Q: What does HSE06 hybrid DFT give for triclinic KHBrI (P1)?
A: The computed E_gap is 4.79 eV.

Q: What does SCAN+rVV10 give for triclinic NbP₂ (P-1)?
A: The computed E_gap is 0.00 eV.

Task: estimate the HSE06 hybrid DFT result for rhombohedral Mg₂Cd₅STe₆ (R3m) (-1.2% (0001) biaxial strain).
Answer: computed E_gap 1.26 eV

Q: What does HSE06 hybrid DFT give for Sr5Ga2P6 (Pbam)?
A: The computed E_gap is 0.73 eV.

Task: estimate the HSE06 hybrid DFT result for orthorhombic NbF₅ (Pnma).
Answer: computed E_gap 7.11 eV

Q: What does r2SCAN+rVV10 give for Ba3GaS4Br (Pnma)?
A: The computed E_gap is 3.48 eV.

Task: estimate the r2SCAN meta-GGA result for tetragonal Y₂Pd₉Sn (P4/mmm).
Answer: computed E_gap 0.00 eV

Q: What does r2SCAN+D3(BJ) give for trigonal ZrSn₃S₆Te₂ (P3m1)?
A: The computed E_gap is 0.00 eV.

Q: What does DFT (PBEsol) give for tetragonal BaZrN₂ (P4/nmm)?
A: The computed E_gap is 0.94 eV.
Measurements on it find a band gap of 1.97 eV (polycrystal, optical absorption edge).

Task: estimate the HSE06 hybrid DFT result for monoclinic Cs₃PrSm₂Se₆ (C2/m) (remark: 4f levels left out).
Answer: computed E_gap 2.56 eV

Q: What does HSE06 hybrid DFT give for monoclinic Li₂MnScSe₄ (P2/m)?
A: The computed E_gap is 0.00 eV.

Task: estimate the HSE06+D3(BJ) result for triclinic C₈H₁₂P₄ (P-1).
Answer: computed E_gap 2.98 eV

Q: What does DD-r2SCANH give for monoclinic Ga₂Al₂As₃Sb (C2)?
A: The computed E_gap is 1.64 eV.

Q: What does HSE06 hybrid DFT give for rhombohedral Ba₂LaBiO₆ (R-3)?
A: The computed E_gap is 3.65 eV.
In the lab, Ba2LaBiO6 (monoclinic double perovskite, C2/m) shows an optical gap of 1.77 eV (powder, diffuse reflectance).

Task: estimate the r2SCAN+rVV10 result for rhombohedral HgPuI₂ (R3m).
Answer: computed E_gap 0.00 eV

Task: estimate the r2SCAN meta-GGA result for trigonal Y₅B₂ (P-3m1).
Answer: computed E_gap 0.00 eV

Task: estimate the HSE06 hybrid DFT result for orthorhombic WNi₂Si₃ (Pmc2₁).
Answer: computed E_gap 0.00 eV

Task: estimate the B3LYP result for orthorhombic SrMgSnSe₄ (Fdd2) (using the r2SCAN-rVV10 relaxed structure).
Answer: computed E_gap 3.18 eV
Measurements on SrMgSnSe4 (orthorhombic) find a band gap of 1.8 eV.

Q: What does HSE06 hybrid DFT give for orthorhombic Ce₂CrN₃ (Immm)?
A: The computed E_gap is 0.00 eV.

Task: estimate the MS-B86bl result for cubic NaAg₂AlBr₆ (Fm-3m).
Answer: computed E_gap 1.38 eV

Q: What does HSE06 hybrid DFT give for orthorhombic TiTa₃Si₂ (Fmm2) (+1% (001) biaxial strain)?
A: The computed E_gap is 0.00 eV.

Task: estimate the rVV10 result for triclinic C₂F₆Hg₂O₆S₂ (P-1) (pressurized to 6 GPa) (remark: doubtful: the cell isn't fully relaxed).
Answer: computed E_gap 3.09 eV

Task: estimate the HSE06 hybrid DFT result for rhombohedral ScSnSbTe₄ (R3m) (+1% [0001] uniaxial strain).
Answer: computed E_gap 0.66 eV

Task: estimate the HSE06 hybrid DFT result for tetragonal Cd₂GeS₄ (I-42m).
Answer: computed E_gap 3.00 eV

Task: estimate the HSE06 hybrid DFT result for a randomly substituted solid solution of Ge₀.₉₂₉Hf₀.₀₇₁O₂ (P4₂/mnm).
Answer: computed E_gap 3.75 eV

Q: What does HSE06 hybrid DFT give for triclinic C₁₄H₈Cd₃N₁₀S₆ (P-1)?
A: The computed E_gap is 3.68 eV.

Q: What does HSE06 hybrid DFT give for the (11-20) rhombohedral Mg₂YCu₂Ge₂ surface (R-3m) (thickness t = 4.2 Å)?
A: The computed E_gap is 0.00 eV.

Q: What does HSE06 hybrid DFT give for Sr2AlBiO6 (I4/m)?
A: The computed E_gap is 2.48 eV.

Task: estimate the r2SCAN+rVV10 result for monoclinic C₇H₈N₄Te (P2₁).
Answer: computed E_gap 1.69 eV

Q: What does HSEsol give for orthorhombic BaSm₂ZnO₅ (Pnma) (remark: 4f levels left out)?
A: The computed E_gap is 4.52 eV.

Q: What does r2SCANh give for rhombohedral CdInAsS (R3m)?
A: The computed E_gap is 1.00 eV.

Q: What does HSE06 hybrid DFT give for tetragonal SrMg₃SiN₄ (I4₁/a) (r²SCAN-relaxed geometry)?
A: The computed E_gap is 3.76 eV.
Measurements on it find a band gap of 3.9 eV.